DFT results

formula	space group	case	measured	theory	volume [Å³ per atom]
Ge2 Nb1 Ti2	No. 127	-	-	r²SCAN+SOC	16
TiSSe	No. 164	random substitutional alloy	-	r²SCAN+rVV10	21
Cl6 Cs3 Pd1	No. 14	-	-	r²SCAN+rVV10	34
Fe7 Zn1	No. 123	-	-	r2SCAN meta-GGA	12
Pd2Pb	P63/mmc	-	-	DFT (PBEsol)	17
Hg1 O8 Pu1 Te2	No. 12	-	-	r²SCAN+rVV10	16
ZnSc26N27	Fm-3m	-	-	r2SCAN meta-GGA	11
O6 Ru1 Sr2 Zn1	No. 87	-	-	r2SCAN meta-GGA	12
Nb5 Ti1	No. 12	-	-	PET-MAD-S 1.6 (machine-learned potential)	18
Ca2TeSe2	I4/mmm	-	-	r2SCAN meta-GGA	28
Hf4 Sr3 Zn10	No. 187	-	-	r²SCAN+rVV10	22
Ca2 Ga7 Zn1	No. 115	-	-	r2SCAN meta-GGA	19
Ni2In-type MnCoGe	-	+2.4% isotropic strain within the (10-10) plane	-	HSEsol	13
EuZrS3	Pnma	-	volume = 22.28 Å³/atom (296 K, diffraction)	r2SCAN meta-GGA	22
Fe1 Ni4	No. 87	-	-	optB88-vdW	11
Eu1 Zn5	No. 191	-	volume = 18.40 Å³/atom (diffraction)	r2SCAN meta-GGA	17
ordered Cd0.2Zn0.8S	No. 160	-	-	PET-OMAD-S (machine-learned potential)	20
Hf1 Mg1 Sc1	No. 156	-	-	revTPSS	23
In1 Mo1 Zr2	No. 123	-	-	r2SCAN meta-GGA	20
Cs3 Se4 Ta1	No. 121	-	-	r2SCAN meta-GGA	51
Ag3 Ti2	No. 129	-	-	r2SCAN meta-GGA	17
MnRu3Ge6	P-4c2	no spin	-	r2SCAN meta-GGA	15
NbSn	R-3m	-	-	optPBE-vdW	21
Al1 Ga2 Sb1 Te3	No. 8	-	-	HSE06 hybrid DFT	31